{"compound": "GeC", "space_group": "R3m", "method": "DFT-PBEsol", "calculated bandgap energy [eV]": 1.95}
{"compound": "Sc3InN4", "space_group": "P4/mmm, tetragonal", "system": "uniaxially strained by +1.5% along [001]", "method": "TASK", "calculated bandgap energy [eV]": 1.19}
{"compound": "Sn2BiSbTe5", "space_group": "Cm, monoclinic", "system": "(010) surface plane, 9.3 Å thick layer", "method": "TM", "calculated bandgap energy [eV]": 0.16}
{"compound": "C10H15LiO2S", "space_group": "P-1, triclinic", "method": "r²SCAN+rVV10", "calculated bandgap energy [eV]": 4.20}
{"compound": "AgH4F5", "space_group": "I41/a", "method": "DFT-HSE06", "calculated bandgap energy [eV]": 5.13}
{"compound": "LiZnPO4·H2O", "space_group": "Pna21, orthorhombic", "method": "DFT-HSE06", "calculated bandgap energy [eV]": 6.22}
{"compound": "InGaSbAs", "space_group": "Pna21, orthorhombic", "method": "DFT-HSE06", "calculated bandgap energy [eV]": 0.61}
{"compound": "Ba4NiRe2O12", "space_group": "R-3m, rhombohedral", "method": "DFT-HSE06", "calculated bandgap energy [eV]": 3.39}
{"compound": "NiCu3", "space_group": "Pmmm, orthorhombic", "method": "DFT-HSE06", "calculated bandgap energy [eV]": 0.00, "expt.": "Cu0.75Ni0.25 (alloy, Fm-3m): band gap 0 eV (metallic, no gap)"}
{"compound": "Sc6Sn2O", "system": "(0001)-oriented slab, approximately 10 Å thick, indexed in the unit cell of the ordered structure", "method": "MS-PBEl", "calculated bandgap energy [eV]": 0.00}
{"compound": "Ge3SSe5", "space_group": "P31m", "method": "HSE06+D3(BJ)", "calculated bandgap energy [eV]": 0.52}
{"compound": "Hf2TiSSe5", "space_group": "Cm, monoclinic", "method": "optB88-vdW", "remark": "doubtful: the gap is so narrow that the bands may be crossed or inverted", "calculated bandgap energy [eV]": 0.12}
{"compound": "rhombohedral cesium germanium trichloride", "system": "geometry: r2SCAN-rVV10", "method": "PBE0", "calculated bandgap energy [eV]": 3.09}
{"compound": "MgRuSi", "space_group": "I4mm, tetragonal", "method": "DFT-HSE06", "calculated bandgap energy [eV]": 0.00}
{"compound": "LiCdInO3", "space_group": "P21/m, monoclinic", "method": "DFT-r2SCAN", "calculated bandgap energy [eV]": 1.64}
{"compound": "nitrogen", "space_group": "P21, monoclinic", "system": "at p = 3 GPa", "method": "B1WC", "calculated bandgap energy [eV]": 8.22, "expt.": "N2 (Pa-3): optical gap 8.5 eV (film, 6 K, VUV absorption)"}
{"compound": "Ni7Rh2Pd", "space_group": "P-1", "method": "DFT-HSE06", "calculated bandgap energy [eV]": 0.00}
{"compound": "RhCu5Au4", "space_group": "P4/mmm, tetragonal", "method": "DFT-HSE06", "calculated bandgap energy [eV]": 0.00}
{"compound": "Th2S3-type Ti2O3", "space_group": "Pnma", "method": "DFT-r2SCAN", "calculated bandgap energy [eV]": 0.27, "expt.": "Ti2O3 (R-3c): band gap 0.1 eV"}
{"compound": "AgZr(BO3)2", "space_group": "C2/c", "method": "DFT-HSE06", "calculated bandgap energy [eV]": 1.80}
{"compound": "gamma-lithium orthothiophosphate", "method": "DFT-HSE06", "calculated bandgap energy [eV]": 3.93}
{"compound": "EuTl2Sn", "space_group": "Cmcm, orthorhombic", "method": "DFT-r2SCAN", "calculated bandgap energy [eV]": 0.00}
{"compound": "InAsS4", "space_group": "I-4, tetragonal", "method": "DD-r²SCANH with spin-orbit coupling", "calculated bandgap energy [eV]": 3.37}
{"compound": "C16H12N2O8Zn", "space_group": "Fdd2, orthorhombic", "method": "DFT-HSE06", "calculated bandgap energy [eV]": 4.18}
{"compound": "half-Heusler LuPtBi", "method": "DFT-r2SCAN", "calculated bandgap energy [eV]": 0.00}
{"compound": "Co3PdSb12", "space_group": "R-3, rhombohedral", "method": "DFT-r2SCAN", "calculated bandgap energy [eV]": 0.00}
{"compound": "CuCo2Sn2", "space_group": "Pmma, orthorhombic", "system": "(100) in-plane biaxial strain of +1.6%", "method": "DFT-PBEsol", "calculated bandgap energy [eV]": 0.00}
{"compound": "KO2Cl", "space_group": "Cmcm", "method": "DFT-HSE06", "calculated bandgap energy [eV]": 4.20}
{"compound": "Lu8Bi7VO32", "space_group": "C2, monoclinic", "method": "r²SCANh", "calculated bandgap energy [eV]": 2.09}
{"compound": "KNa2TlCl4", "space_group": "P2/m, monoclinic", "method": "DFT-HSE06", "calculated bandgap energy [eV]": 4.50}
{"compound": "Be3Zn3S4Te2", "space_group": "P3m1", "system": "+1.5% biaxial strain in the (0001) plane", "method": "DFT-HSE06", "calculated bandgap energy [eV]": 2.35}
{"compound": "La2PtIn", "space_group": "Cmcm, orthorhombic", "method": "DFT-r2SCAN", "calculated bandgap energy [eV]": 0.00}